crystal, theory, remark, lattice thermal conductivity along the a axis at 300 K from the Boltzmann transport equation with r2SCAN+U [W/m-K], "κ_lat,b (300 K, BTE, r²SCAN+U) [W/m-K]", "κL along c at 300 K (r2SCAN+U, phonon BTE) [W/m-K]", largest principal value of the r2SCAN+U BTE lattice thermal conductivity tensor at 300 K [W/m-K], "average lattice thermal conductivity of the isotopically pure crystal at 300 K (BTE, r2SCAN+U) [W/m-K]", observed
rhombohedral CuFeO2, r²SCAN+U, without scattering by spins, 16.91, 16.91, 33.93, 33.93, 22.96, "thermal conductivity = 8.6 W/(m K) (301 K), thermal conductivity = 6 W/(m K) (304 K)"